trigonal BaAg2MnV2O8 (space group P-3)
functional: r²SCAN+U
heat of formation: -2.14 eV atom⁻¹

V12Zn3Ge (space group Pmmm)
functional: r²SCAN
mean atoms-in-molecules (AIM) basin volume for V: 12.6 Å³
mean atoms-in-molecules (AIM) basin volume for Zn: 16.4 Å³
mean atoms-in-molecules (AIM) basin volume for Ge: 19.1 Å³

orthorhombic Na2SiO3 (space group Cmc21)
functional: PBEsol
heat of formation: -2.39 eV atom⁻¹
observed: formation enthalpy = -383.91 kcal/mol (298 K)

PtGe2 (space group Pnnm)
functional: r²SCAN
mean interband contribution to Im ε between 800 and 2500 nm: 22.4
⟨σ_abs⟩/V over the 700–1350 nm band for a small sphere in H₂O: 6.8 μm² per μm³
⟨σ_abs⟩/V over the 400–700 nm band for a small sphere in H₂O: 8.0 μm² per μm³

cubic RhSbTe (space group P213)
functional: r²SCAN
vib. free energy (50 K): 29 meV atom⁻¹
vib. free energy (100 K): 25 meV atom⁻¹
vib. free energy (200 K): 6 meV atom⁻¹
vib. free energy (298 K): -24 meV atom⁻¹
vib. free energy (600 K): -160 meV atom⁻¹
vib. free energy (1000 K): -400 meV atom⁻¹

Pd2FeAu (space group P4/mmm)
functional: HSE06
remark: doubtful: it relaxed to a cell whose proportions differ from the given one's by over 8%
heat of formation: -0.32 eV atom⁻¹

trigonal CaZn2Sb2 (space group P-3m1)
functional: r²SCAN
heat of formation: -0.57 eV atom⁻¹

monoclinic ZnCdSn3O8 (space group Cm)
functional: HSE06
calculated minimum direct band gap: 2.988 eV

monoclinic Ni5B2 (space group C2/c)
functional: r²SCAN
mean atoms-in-molecules (AIM) basin volume for Ni: 9.9 Å³
mean atoms-in-molecules (AIM) basin volume for B: 7.0 Å³

orthorhombic HfGeF8 (space group Cccm)
functional: r²SCAN+rVV10
average volume per atom: 13.3 A^3/atom

orthorhombic Sc7As2Te2 (space group Imm2), neutral missing tellurium atom (8-fold site), vs. pure elements, 33 atoms/cell
functional: LDA
remark: doubtful: it includes the strain energy of another functional's geometry
E_form: 4.28 eV

rhombohedral KBa3NbO6 (space group R-3c)
functional: r²SCAN
energy above hull (E_hull): 0.0 meV atom⁻¹
energy of cohesion: 5.64 eV atom⁻¹
ρ: 5.56 g/cm³

HgZnSe2 (space group Cm)
functional: HSE06 with spin–orbit coupling
S_undoped(600 K) with DOS scattering: -704 μV K⁻¹
S_undoped(900 K) with DOS scattering: -464 μV K⁻¹

monoclinic C6H14N4O6 (space group P21/c)
functional: r²SCAN with spin–orbit coupling
spin-splitting energy ΔE (VB): 0.00 meV
valence-band linear Rashba/Dresselhaus spin-splitting coefficient: 0.00 eV Å
spin splitting ΔCB: 0.00 meV
conduction band spin splitting parameter αc: 0.00 eV Å

Ga2GeO5 (space group Cmcm), interstitial H
functional: DD-RSH-CAM
(−/+) charge transition level above the VBM: 5.62 eV
(−/+) charge transition level below the CBM: 0.49 eV

monoclinic Ti2TeSe6 (space group C2/m)
functional: r²SCAN with spin–orbit coupling
remark: The undoped crystal's own electrons and holes change the coefficient by 10 μV/K or more up to 10¹⁹ per cm³ at 300 K, up to 10²⁰ at 600 K and up to 10²⁰ at 900 K, and the second set's often at heavier doping and lower temperature too. Those values hang on the gap, and on giving electrons and holes the same relaxation time. r2SCAN usually makes a gap too narrow. HSE06 gives these bands a gap of 0.38 eV
undoped electrical conductivity over relaxation time along the third principal axis at room temperature: 0.17 ×10¹⁸ per Ω m s
undoped electrical conductivity over relaxation time along the third principal axis at 600 K: 0.76 ×10¹⁸ per Ω m s
undoped electrical conductivity over relaxation time along the third principal axis at 900 K: 1.6 ×10¹⁸ per Ω m s

trigonal KAgPuCl6 (space group P-31c)
functional: r²SCAN+U
Vzz at the K nucleus: -0.51 ×10²¹ V/m²
electric field gradient asymmetry η at the potassium nucleus: 0.34
unsigned quadrupole coupling constant (QCC) of K: 0.744 MHz
highest nuclear quadrupole resonance frequency of potassium: 0.379 MHz
Vzz at the Ag nucleus: 1.23 ×10²¹ V/m²
electric field gradient asymmetry η at the silver nucleus: 0.40

K3Pr2DyTe6 (space group C2/m)
functional: r²SCAN+rVV10
remark: 4f levels left out
energy above hull (E_hull): 3 meV atom⁻¹
ρ: 5.03 g/cm³
ΔEf with SOC: -1.651 eV atom⁻¹

tetragonal MnGaTaO6 (space group P42nm)
functional: r²SCAN+U
antiferromagnetic transition temperature: 14 K
mean-field estimate of the ordering temperature: 19 K
TCW: 7.5 K
width of the magnon spectrum: 5.0 meV
maximum magnon velocity: 0.81 km/s

Sc2SbTe (space group P63/mmc)
functional: r²SCAN
elastic shear modulus: 41 GPa
tensile modulus: 103 GPa

tetragonal VRuAu (space group P4/nmm)
functional: r²SCAN
average QTAIM charge of V: 0.82 e
average QTAIM charge of Ru: -0.62 e
average QTAIM charge of Au: -0.20 e

monoclinic CuO (space group C2/m)
functional: r²SCAN
average volume per atom: 9.8 A^3/atom
observed: CuO (C2/c): volume = 10.13 Å³/atom (diffraction)

BiSc3Te2 (space group Immm)
functional: r²SCAN+rVV10
D(EF) with spin-orbit interaction: 0.62 per eV per atom

rhombohedral PbSnSe2(0001) (space group R-3m)
functional: RPBE
E_surf: 0.08 J/m²